First-principles data

Within r2SCAN, RhPt₂Si (Fmmm) is found to have an EFG Vzz (Rh) of -3.44 ×10²¹ V/m², an EFG Vzz (Si) of -3.62 ×10²¹ V/m² and an asymmetry parameter of the electric field gradient at Si of 0.34.
Within r2SCAN, BiSnIn₄ (Pmma) is found to have a mean Bader atomic volume of indium of 26.2 Å³, a mean Bader atomic volume of tin of 29.9 Å³ and a mean Bader atomic volume of bismuth of 33.3 Å³.
Within r2SCAN with HSE06 band edges, F substituting for S in HgCu₂GeSe₂S₂ (C2) is found to have a (+/0) CTL above the VBM of 0.75 eV, a (+/0) CTL below the CBM of 0.01 eV, a (0/-) CTL above the VBM of 0.75 eV and a (0/-) CTL below the CBM of 0.01 eV.
Within r2SCAN, AgBa₃SbO₆ (R3̄c) is found to have a splitting of the top two valence bands of 0.00 eV.
Bi₄CaSi₃O₁₃ (P6₃) was studied in r2SCAN, where its avg. on-site spring constant k of Ca equals 118 N/m, its avg. on-site spring constant k of Bi equals 184 N/m, its avg. on-site spring constant k of Si equals 714 N/m and its avg. on-site spring constant k of O equals 246 N/m.
Within r2SCAN+rVV10 shifted to the HSE06 gap, C₂₆H₁₈N₈O₆ (P1̄) is found to have an optical absorption edge at 10 μm⁻¹ (direct transitions only) of 1.79 eV and an ideal PCE at 0.5 μm absorber thickness (direct transitions only) of 16.7 %.
Within r2SCAN, huntite (CaMg₃C₄O₁₂) is found to have a C 2p orbital occupancy per atom of 1.4, a centre of gravity of the occupied C 2p states with respect to the top of the valence band of -6.09 eV, an O 2p orbital occupancy per atom of 4.9 and a centre of gravity of the occupied O 2p states with respect to the top of the valence band of -3.23 eV.
stannum indium sulfide (R3m) was studied in HSEsol, where its ΔEf equals -0.63 eV atom⁻¹.
Within HSE06, the (110) facet of Y₃Si₂O₈Cl (Pnma) (outermost layer 2 O (out of O₃Cl), subsurface OCl (out of O₃Cl) and O, from the bulk band edges) is found to have a surface ionisation energy of 8.52 eV.
Within r2SCAN, Ag₂SrS₂ (P3̄m1) is found to have a second-order elastic constant C11 of 99.1 GPa, a second-order elastic constant C12 of 42.7 GPa, a second-order elastic constant C13 of 41.6 GPa, a second-order elastic constant C33 of 95.6 GPa, a second-order elastic constant C44 of 22.8 GPa and a second-order elastic constant C14 of 5.0 GPa.
Ti2MnRh2CuAl2 (P-4m2) was studied in r2SCAN, where its net magnetic moment μ equals 0.00 μ_B/atom.
Zr₂InN(0001) deposited on Bi₂O₂Te(101) was studied in r2SCAN+rVV10 (remark: this method failed a lab check: work of separation), where its work of separation (WoS) equals 3.86 J/m2.
Within r2SCAN+rVV10, Ba2MnSe4 (Pnma) is found to have a net magnetic moment μ of 0.43 μ_B/atom.
sodium ozonide (Imm2) was studied in HSE06, where its lowest optical phonon frequency at Γ (imaginary shown as negative) equals 169.3 cm-1.
Within r2SCAN, Zn₂Pt₄HfMg (P4/mmm) is found to have an EFG Vzz (Mg) of 0.43 ×10²¹ V/m², an asymmetry parameter of the electric field gradient at Mg of 0.00, a magnitude of the Mg quadrupole coupling constant of 2.05 MHz, a highest-frequency Mg NQR line of 0.614 MHz and an asymmetry parameter of the electric field gradient at Hf of 0.00.
AcSbOS₂ (P4/nmm) was studied in r2SCAN+rVV10, where its mean atomic volume equals 23.0 A^3/atom.
Within r2SCAN, BSi2As (I-42d) (at 4.5 GPa) (remark: without LO-TO splitting) is found to have a highest optical phonon frequency at Γ of 791 cm-1.
lithium disulfide (P6̄m2) was studied in PBEsol, where its N(E) within ~0.2 eV of EF equals 0.154 states/eV per atom and its avg. Fermi velocity vF equals 3.037 10⁵ m/s.
As measured, SnMn3 (P63/mmc) has an ordered moment of 2.54 μB (single crystal, for Mn, single-crystal neutron diffraction at 300 K). hexagonal SnMn₃ was studied in HSE06, where its N(E) within ~0.2 eV of EF equals 0.468 states/eV per atom, its spin polarization around the Fermi energy equals -59.33 % and its highest spin moment of any atom equals 4.293 μB.
Within r2SCAN, CuYSe₂ (P1) is found to have an effective mass of electrons at an angle of 18° to the normal of the ab plane of 0.37 m₀, an effective mass of electrons at an angle of 5° to the crystallographic a axis of 0.71 m₀ and a me* at 7° from the (010) plane normal of 1.1 m₀.
SnTiS₃ (Pnma) (T/K = 300) was studied in r2SCAN+rVV10, where its frequency at 50% cumulative lattice thermal conductivity equals 39 cm-1 and its frequency at 90% cumulative lattice thermal conductivity equals 153 cm-1.
Within r2SCAN, Cu₂AgPO₄ (I4̄2m) is found to have a N(E) within ~0.2 eV of EF of 0.648 states/eV per atom.
Ta8Cd (I4/mmm) was studied in r2SCAN+SOC, where its mean atomic volume equals 18.2 A^3/atom.
AlRuLa (Pnma) was studied in r2SCAN, where its La 5d orbital occupancy per atom equals 2.2, its occupied La 5d band center relative to the Fermi level equals -2.29 eV, its La 4f orbital occupancy per atom equals 0.2, its occupied La 4f band center relative to the Fermi level equals -1.46 eV, its Ru 4d orbital occupancy per atom equals 7.5 and its occupied Ru 4d band center relative to the Fermi level equals -1.83 eV.
Within r2SCAN+rVV10, Cmcm Sr3Sn2O7(100) on Pm-3m SrTiO3(100) is found to have a work of separation (WoS) of 2.98 J/m2, a shortest film–substrate distance of 1.95 angstrom and an interfacial dipole of -2.69 eV.
Within OFR2, Hf5Si4 (P41212) is found to have a ΔEf of -0.79 eV atom⁻¹.
The (112̄0) facet of AlInSrGe₂ (P3m1) (film 4.4 angstroms in thickness) was studied in HSE12s (remark: doubtful: it includes the strain energy of another functional's geometry), where its surface energy equals 0.69 J/m2.
In3AsSe6 (P-1) was studied in r2SCAN+rVV10, where its EFG Vzz (As) equals -13.3 ×10²¹ V/m², its asymmetry parameter of the electric field gradient at As equals 0.47, its magnitude of the As quadrupole coupling constant equals 99.8 MHz and its highest-frequency As NQR line equals 51.7 MHz.
Within SevenNet-0 (machine-learned potential), Hf₂CSe MAX phase is found to have a Voigt–Reuss–Hill shear modulus of 73.81 GPa, a Young's modulus (Voigt–Reuss–Hill average) of 190.1 GPa, a stiffness matrix element C11 of 240.6 GPa, a stiffness matrix element C12 of 85.73 GPa, a stiffness matrix element C13 of 102.3 GPa and a stiffness matrix element C33 of 286.7 GPa.
Within optB86b-vdW, orthorhombic Fe₂CuS₃ (remark: in its own antiferromagnetic order) is found to have a net magnetic moment μ of 0.00 μ_B/atom.
Zn₅Pt₆Pd (Immm) was studied in r2SCAN, where its second-order elastic constant C44 equals 81.5 GPa, its second-order elastic constant C55 equals 102 GPa and its second-order elastic constant C66 equals 82.5 GPa.
Within r2SCAN, CdSeF₆ (R3̄) is found to have a nearest-neighbour Se–F distance of 1.94 angstrom and a nearest-neighbour Cd–F distance of 2.23 angstrom.